Calculated properties

With rev-vdW-DF2, we obtain for a sheet of Ge2Sb4SeTe7 (Cm) (2 layers) (remark: doubtful) a WF of 4.5 eV.
With GGA-PBE, we obtain for a (210) slab of CsCl-type AlIr a WF of 4.5 eV.
Calculations on a (001) slab of FeSi-type AlPt (7.3 Å film) with r2SCAN meta-GGA yield a WF of 4.6 eV.
Calculations on the (110) surface of LuAuSn (F-43m) (7.0 Å film) with GGA-PBEsol yield a WF of 4.2 eV.
With r2SCAN meta-GGA, we obtain for a (010) slab of alpha-PdBi₂ (8.7 Å film) a WF of 4.3 eV.
With r2SCAN meta-GGA, we obtain for a (010) slab of Ni₄BaGe (Cmmm) (no spin) a WF of 2.5 eV.
With GGA-PBE, we obtain for a film with its surfaces parallel to the (101̄0) planes of TaN (about 8 Å thick) a WF of 4.3 eV.
Calculations on a (110) slab of B2 PdY with r2SCAN meta-GGA yield a WF of 3.2 eV.
Calculations on a (110) slab of Hf₂MgN₃I (P4/mmm) (11.2 Å film) with GGA-PBE yield a WF of 4.8 eV.
Calculations on a film with its surfaces parallel to the (101̄0) planes of Al (about 7 Å thick) with GGA-PBE yield a WF of 4.2 eV.
With r2SCAN+D3(BJ), we obtain for a sheet of Ge2P2Te (two layers, turned 180°, P over P) a WF of 5.1 eV.
Calculations on a (001) slab of fcc Pb with r2SCAN meta-GGA yield a WF of 3.9 eV. In experiments on Pb (Fm-3m), the work function is 4.25 eV.
With GGA-PBE, we obtain for a (100) slab of In₂Sc₂YN₅ (C2/m) (18.7 Å film) a WF of 5.0 eV.
With r2SCAN meta-GGA, we obtain for a (112) slab of InAuPt₄P (P4/mmm) a WF of 5.0 eV.
With optB88-vdW, we obtain for a two-dimensional (2D) nanosheet of SnZrSe₄ (+1% uniaxial strain in its plane, at right angles to a shortest lattice vector) a WF of 6.2 eV.
With r2SCAN meta-GGA, we obtain for a (100) slab of RuHfSr₂O₆ (I4/m) (11.2 Å film) a WF of 4.3 eV.
Calculations on a two-dimensional (2D) nanosheet of TaSe₂ with GGA-PBE yield a WF of 5.3 eV.
Calculations on a (211) slab of PtY (Pm3̄m) with r2SCAN+rVV10 yield a WF of 3.2 eV.
Calculations on a Bi-for-W substitution in a sheet of WTe₂ (under -0.75% of biaxial strain in its plane, 25% Bi) with WC yield a WF of 4.3 eV.
Calculations on a (112̄0) slab of AlB2-type ZrB₂ with r2SCAN+rVV10 yield a WF of 4.1 eV. Measurements on ZrB2 (P6/mmm) find a work function of 3.67 eV (extrapolated to 0 K; increases linearly with temperature, thermionic emission).
With GGA-PBEsol, we obtain for the (100) surface of MnP (Pnma) (10.3 Å film) a WF of 4.9 eV.
With r2SCAN meta-GGA, we obtain for a (001) slab of DyCaSi (Pnma) a WF of 3.0 eV.
With r2SCAN+rVV10, we obtain for the (100) surface of Pd2Pb2Ge (Pnnm) a WF of 4.3 eV.
With GGA-PBE, we obtain for a (001) slab of Ga₄Ru₃ (C2/m) (14.3 Å film) a WF of 4.3 eV.
With r2SCAN meta-GGA, we obtain for a (112̄0) slab of ZrHfCN (P3m1) (9.6 Å film) a WF of 3.6 eV.
Calculations on a (110) slab of ThSi2-type BaGe₂ with GGA-PBE yield a WF of 3.1 eV.
With r2SCAN meta-GGA, we obtain for a (001) slab of IrPrGe (P4/nmm) a WF of 2.4 eV.
Calculations on the (001) surface of Th3SbO5 (P4/nmm) with r2SCAN+rVV10 yield a WF of 5.7 eV.
Calculations on a (110) slab of Al₁₂W (Im3̄) with r2SCAN meta-GGA yield a WF of 4.0 eV.
Calculations on a (001) slab of NbGe₂ (I4/mmm) (17.0 Å film) with GGA-PBEsol yield a WF of 4.2 eV.
Calculations on the (10-10) surface of NaHg2 (P6/mmm) (9.0 Å film) with DFT-LDA yield a WF of 4.1 eV.
With r2SCAN meta-GGA, we obtain for a (111) slab of L12 GaPt₃ a WF of 5.1 eV.